| compound | unit-cell volume [Å³], lab-measured |
|---|---|
| MnTi2O4 (spinel, Fd-3m, 56 atoms per cell, approximate value, from solid solution study) | 643 |
| TbFeO3 (Pnma, Z = 4, powder XRD) | 228 |
| Tb3Co4Ge13 (Y3Co4Ge13 type, Pm-3n, 40 atoms per cell) | 677 |
| Mo5Si3 (W5Si3 type, I4/mcm, Z = 4) | 454 |
| Sr3Sn5 (Cmcm, 32 atoms per cell, diffraction) | 989 |
| Ag2GeS3 (Cmc21, 24 atoms per cell, 300 K, synchrotron powder XRD) | 529 |
| BaV4O9 (P2/c, 28 atoms per cell, 293 K, diffraction) | 329 |
| Cs3Fe2F9 (P63/mmc, 28 atoms per cell, diffraction) | 516 |
| ZrSiS (P4/nmm, Z = 2, diffraction) | 102 |
| Bi2S2O9 (P-1, Z = 6, diffraction) | 1050 |
| PuPd3 (Pm-3m, 4 atoms per cell, polycrystal, X-ray diffraction) | 69 |
| ScPo (P63/mmc, 4 atoms per cell, diffraction) | 106 |
| BaCuNd2O5 (P4/mbm, 18 atoms per cell) | 261 |
| Sr2BIN2 (P21/m, Z = 4, diffraction) | 575 |
| PbSe (cubic, Fm-3m, 8 atoms per cell, 299 K) | 230 |
| LiFeSi2O6 (P21/c, 40 atoms per cell, 100 K, diffraction) | 413 |